Simulation summary

r2SCANh gives PbCu$_{2}$O$_{2}$ in C2/c, monoclinic a computed direct band gap of 1.67 eV. Experiment gives it a band gap of 1.7 eV (powder, optical measurement). HSE06 hybrid DFT gives C20H16N2O in P-1 a computed direct band gap of 3.84 eV and a computed SOC-corrected band gap of 3.80 eV. HSE06 hybrid DFT gives Cu$_{2}$ZrSe$_{2}$S in C2/m, monoclinic a computed direct band gap of 1.10 eV and a computed SOC-corrected band gap of 1.01 eV. HSE06 hybrid DFT predicts that CdPH in Ama2, orthorhombic has a computed direct band gap of 1.44 eV and a computed SOC-corrected band gap of 0.79 eV. HSE06 hybrid DFT gives Rb$_{2}$KLiBr$_{4}$ in Imma, orthorhombic a computed direct band gap of 5.36 eV, a computed SOC-corrected band gap of 5.19 eV and a computed smallest direct gap including spin–orbit coupling (SOC) of 5.19 eV. HSE06 hybrid DFT gives GeNb$_{2}$MoO$_{10}$ in P$\bar{4}$, tetragonal a computed direct band gap of 3.61 eV. HSE06 hybrid DFT gives RaReF$_{6}$ in R$\bar{3}$m, rhombohedral a computed direct band gap of 5.80 eV. HSE06 hybrid DFT gives FrPb$_{2}$F$_{5}$ in I4/mmm, tetragonal a computed direct band gap of 4.73 eV, a computed SOC-corrected band gap of 4.19 eV and a computed smallest direct gap including spin–orbit coupling (SOC) of 4.19 eV. HSE06 hybrid DFT gives BaTcO$_{3}$ in Pm$\bar{3}$m, cubic a computed direct band gap of 2.79 eV, a computed SOC-corrected band gap of 2.74 eV, a D$_{calc}$ of 7.25 g cm⁻³ and an E$_{compound}$ − E$_{competing}$ phases of -60 meV per atom. HSE06 hybrid DFT predicts that K$_{2}$VS$_{3}$ in P$\bar{1}$, triclinic has a computed direct band gap of 2.17 eV and a computed SOC-corrected band gap of 2.05 eV. HSE06 hybrid DFT predicts that Zr$_{2}$N$_{2}$Se in P6$_{3}$/mmc, hexagonal has a computed direct band gap of 2.48 eV, a D$_{calc}$ of 6.35 g cm⁻³ and an E$_{compound}$ − E$_{competing}$ phases of -154 meV per atom. r2SCAN+rVV10 gives RbKTiCl$_{6}$ in P312, trigonal a computed direct band gap of 2.66 eV. HSE06 hybrid DFT predicts that TlAgScBr$_{6}$ in C2, monoclinic has a computed direct band gap of 0.79 eV and a computed SOC-corrected band gap of 0.67 eV. HSE06 hybrid DFT predicts that Cd$_{2}$MnI$_{6}$ in P$\bar{3}$1m, trigonal has a computed direct band gap of 3.28 eV and a computed SOC-corrected band gap of 3.01 eV. HSE06 hybrid DFT gives AgSiP in R3m a computed direct band gap of 1.72 eV and a computed SOC-corrected band gap of 1.36 eV. r2SCAN meta-GGA gives Ba2CrNbS6 in C2/m a computed direct band gap of 0.84 eV.